Calculated properties

compound  symmetry  method  result  measured
PbCl2-type BaF2  -  DFT-r2SCAN  elastic shear modulus 20.8 GPa; modulus of elasticity in tension 56.1 GPa; Poisson coefficient 0.35; theoretical density 5.43 g/cm³; hydrostatic bulk modulus 60.0 GPa; universal anisotropy 0.91  density 5.409 g/cm³ (orthorhombic), bulk modulus 51 GPa (powder, X-ray diffraction in helium); BaF2 (Fm-3m): shear modulus 25.5 GPa (298 K, Hill average of single-crystal elastic constants, ultrasonic), Young's modulus 65.3 GPa (single crystal, in the (111) plane, from single-crystal elastic compliances); BaF2 (fluorite, Fm-3m): Poisson's ratio 0.31
Mn2Pd3Au4  C2/m, #12  DFT-r2SCAN  elastic shear modulus 46.5 GPa; modulus of elasticity in tension 127 GPa; Poisson coefficient 0.36; theoretical density 14 g/cm³; hydrostatic bulk modulus 152 GPa; universal anisotropy 0.88  -
Y5SiSe5  C2/m, #12  r2SCAN+rVV10  elastic shear modulus 44 GPa; modulus of elasticity in tension 109 GPa  -
ZrTiO4  P2/c, #13  DFT-r2SCAN  elastic shear modulus 87 GPa; modulus of elasticity in tension 229 GPa  ZrTiO4 (alloy, Pbcn): Young's modulus 161 GPa (impulse excitation on ceramics of several porosities)
MoAlGe  Fdd2, #43  DFT-r2SCAN  elastic shear modulus 107 GPa; modulus of elasticity in tension 267 GPa  -
LuCu2  Imma, #74  DFT-r2SCAN  elastic shear modulus 24.2 GPa; modulus of elasticity in tension 67.2 GPa; Poisson coefficient 0.39; theoretical density 10.1 g/cm³; hydrostatic bulk modulus 99.5 GPa; universal anisotropy 0.72  -
Pt2Cu  P-3m1, #164  DFT-r2SCAN  elastic shear modulus 75 GPa; modulus of elasticity in tension 204 GPa  -
Al2VO4  Imma, #74  r2SCAN+U  elastic shear modulus 111 GPa; modulus of elasticity in tension 285 GPa  -
MgAg12In3  P4/mmm, #123  DFT-r2SCAN  elastic shear modulus 23.9 GPa; modulus of elasticity in tension 65.9 GPa; Poisson coefficient 0.38; theoretical density 9.52 g/cm³; hydrostatic bulk modulus 91.5 GPa; universal anisotropy 3.3  -
La2AsS  R-3m, #166  r2SCAN+rVV10  elastic shear modulus 45.1 GPa; modulus of elasticity in tension 114 GPa; Poisson coefficient 0.26; theoretical density 5.84 g/cm³; hydrostatic bulk modulus 78.5 GPa; universal anisotropy 1.3  -
BaCu2S2  Pnma, #62  DFT-r2SCAN  elastic shear modulus 35 GPa; modulus of elasticity in tension 91 GPa  -
MnIr3Ga2  P-3m1, #164  DFT-r2SCAN  elastic shear modulus 103 GPa; modulus of elasticity in tension 271 GPa  -
BaCuCr2O8  P-1, #2  DFT-r2SCAN  elastic shear modulus 29.5 GPa; modulus of elasticity in tension 74.3 GPa; Poisson coefficient 0.26; theoretical density 4.50 g/cm³; hydrostatic bulk modulus 47.4 GPa; universal anisotropy 1.4  -
Rh4Si5  P21/m, #11  DFT-r2SCAN  elastic shear modulus 102 GPa; modulus of elasticity in tension 260 GPa; Poisson coefficient 0.28; theoretical density 7.20 g/cm³; hydrostatic bulk modulus 197 GPa; universal anisotropy 0.22  density 7.32 g/cm³ (Rh4Si5 type)
Fe2Ni7  P-62m, #189  DFT-r2SCAN  elastic shear modulus 80.0 GPa; modulus of elasticity in tension 213 GPa; Poisson coefficient 0.33; theoretical density 8.88 g/cm³; hydrostatic bulk modulus 208 GPa; universal anisotropy 0.87  -
Ca3Ac2Sn4  P21/c, #14  DFT-r2SCAN  elastic shear modulus 32 GPa; modulus of elasticity in tension 77 GPa  -
CsAgCO3  Ibca, #73  DFT-r2SCAN  elastic shear modulus 10 GPa; modulus of elasticity in tension 27 GPa  -
ZrGe2O6  C2/c, #15  DFT-r2SCAN  elastic shear modulus 46.2 GPa; modulus of elasticity in tension 117 GPa; Poisson coefficient 0.27; theoretical density 4.32 g/cm³; hydrostatic bulk modulus 85.2 GPa; universal anisotropy 0.38  -
Rh2SnP  Pmmn  DFT-r2SCAN  elastic shear modulus 54.6 GPa; modulus of elasticity in tension 148 GPa; Poisson coefficient 0.35; theoretical density 9.00 g/cm³; hydrostatic bulk modulus 166 GPa; universal anisotropy 0.57  -
La8As3Te4S  R-3m  r2SCAN+rVV10  elastic shear modulus 36.7 GPa; modulus of elasticity in tension 93.1 GPa; Poisson coefficient 0.27; theoretical density 6.29 g/cm³; hydrostatic bulk modulus 66.5 GPa; universal anisotropy 1.8  -
YPt2Ga  P63/mmc, #194  DFT-r2SCAN  elastic shear modulus 47.0 GPa; modulus of elasticity in tension 127 GPa; Poisson coefficient 0.35; theoretical density 12.2 g/cm³; hydrostatic bulk modulus 140 GPa; universal anisotropy 0.28  -
TiRhZnIn  F-43m  DFT-r2SCAN  elastic shear modulus 19.5 GPa; modulus of elasticity in tension 56.1 GPa; Poisson coefficient 0.44; theoretical density 8.69 g/cm³; hydrostatic bulk modulus 150 GPa; universal anisotropy 41  -
ZrIn6  Fm-3m, #225  DFT-r2SCAN  elastic shear modulus 24.3 GPa; modulus of elasticity in tension 64.5 GPa; Poisson coefficient 0.33; theoretical density 7.40 g/cm³; hydrostatic bulk modulus 61.8 GPa; universal anisotropy 0.02  -
1T-RhTe2  -  r2SCAN+rVV10  elastic shear modulus 21 GPa; modulus of elasticity in tension 57 GPa  -
Sr3SbN  P63/mmc, #194  r2SCAN+rVV10  elastic shear modulus 17.1 GPa; modulus of elasticity in tension 44.3 GPa; Poisson coefficient 0.30; theoretical density 4.70 g/cm³; hydrostatic bulk modulus 36.4 GPa; universal anisotropy 6.0  -
Nb3S4  P63/m, #176  DFT-r2SCAN  elastic shear modulus 53.4 GPa; modulus of elasticity in tension 135 GPa; Poisson coefficient 0.26; theoretical density 4.95 g/cm³; hydrostatic bulk modulus 91.5 GPa; universal anisotropy 0.35  -
FeCoSb2  P-3m1  DFT-r2SCAN  elastic shear modulus 61 GPa; modulus of elasticity in tension 153 GPa  -
Mg3Os2O8  C2/m, #12  DFT-r2SCAN  elastic shear modulus 56 GPa; modulus of elasticity in tension 149 GPa  -
ScMg2Rh4In  P4/mmm  DFT-r2SCAN  elastic shear modulus 72.3 GPa; modulus of elasticity in tension 186 GPa; Poisson coefficient 0.29; theoretical density 8.27 g/cm³; hydrostatic bulk modulus 147 GPa; universal anisotropy 0.07  -
Cr12O17  C2, #5  r2SCAN+U  elastic shear modulus 111 GPa; modulus of elasticity in tension 282 GPa  -
Ba5Mo3Tc2O15  R-3m, #166  DFT-r2SCAN  elastic shear modulus 91 GPa; modulus of elasticity in tension 235 GPa  -
CuAuSiTe3  Cc, #9  DFT-r2SCAN  elastic shear modulus 23 GPa; modulus of elasticity in tension 60 GPa  -